Formula & Space group & observed & Theory & Remark & Result \\
\hline
PbSn$_{3}$Se$_{4}$ (lead tin selenide) & P2$_{1}$/m, No. 11 & - & hybrid DFT (HSE06) & - & calculated direct band gap 1.29 eV \\
Na3CrF6 & P21/c & - & hybrid DFT (HSE06) & - & calculated direct band gap 5.99 eV \\
Na$_{2}$UO$_{4}$ (sodium uranium oxide) & P2/m, No. 10 & - & hybrid DFT (HSE06) & - & calculated direct band gap 3.22 eV \\
ScPu$_{2}$Cl$_{6}$ (scandium plutonium chloride) & C2/m, No. 12 & - & hybrid DFT (HSE06) & - & calculated direct band gap 0.44 eV \\
RbK4CuAs2 & P63/mmc & - & r2SCAN+rVV10 & - & calculated direct band gap 0.68 eV \\
thoreaulite (Ta$_{2}$SnO$_{6}$) & - & - & hybrid DFT (HSE06) & - & calculated direct band gap 3.09 eV; calculated electronic band gap E$_{g}$ with SOC included 3.03 eV \\
Ag$_{5}$Au$_{3}$S$_{4}$ (silver gold sulfide) & P1, No. 1 & - & hybrid DFT (HSE06) & - & calculated direct band gap 1.91 eV; calculated electronic band gap E$_{g}$ with SOC included 1.83 eV; calculated smallest direct gap including spin–orbit coupling (SOC) 1.86 eV \\
Zn2InGaAs2S2 & Pm & - & hybrid DFT (HSE06) & - & calculated direct band gap 1.37 eV \\
Cs2HBO2 & Cmc21 & - & DFT (r2SCAN) & - & calculated direct band gap 4.31 eV \\
H$_{6}$Si$_{2}$O & P2$_{1}$2$_{1}$2$_{1}$, No. 19 & - & hybrid DFT (HSE06) & - & calculated direct band gap 6.76 eV; calculated electronic band gap E$_{g}$ with SOC included 6.62 eV \\
TcCl2F2 & Immm & - & hybrid DFT (HSE06) & - & calculated direct band gap 2.54 eV \\
zinc-blende ZnS & F-43m & band gap 3.7 eV (295 K, optical transmission), density 4.09 g/cm³ (sphalerite) & hybrid DFT (HSE06) & - & calculated direct band gap 3.28 eV; density ρ 4.05 g/cm³; energy above the lowest-energy combination of other phases -604 meV per atom \\
AgI (silver iodide) & C2/c, No. 15 & AgI (P63mc): band gap 2.8 eV; AgI (iodyrite, P63mc): density 5.7 g/cm³ (calculated from X-ray cell); AgI (wurtzite, P63mc): band gap 2.8 eV (300 K) & HSE06+D3 & - & calculated direct band gap 1.77 eV; calculated electronic band gap E$_{g}$ with SOC included 1.68 eV; density ρ 6.48 g/cm³; energy above the lowest-energy combination of other phases 49 meV per atom \\
double perovskite OsHoBa$_{2}$O$_{6}$ & - & - & hybrid DFT (HSE06) & 4f levels left out & calculated direct band gap 2.15 eV \\
K$_{3}$AgU$_{2}$S$_{6}$ (potassium silver uranium sulfide) & C2/m, No. 12 & - & hybrid DFT (HSE06) & - & calculated direct band gap 2.26 eV \\
BaCdSiS4 & Ama2 & - & r2SCAN+rVV10 & - & calculated direct band gap 3.69 eV \\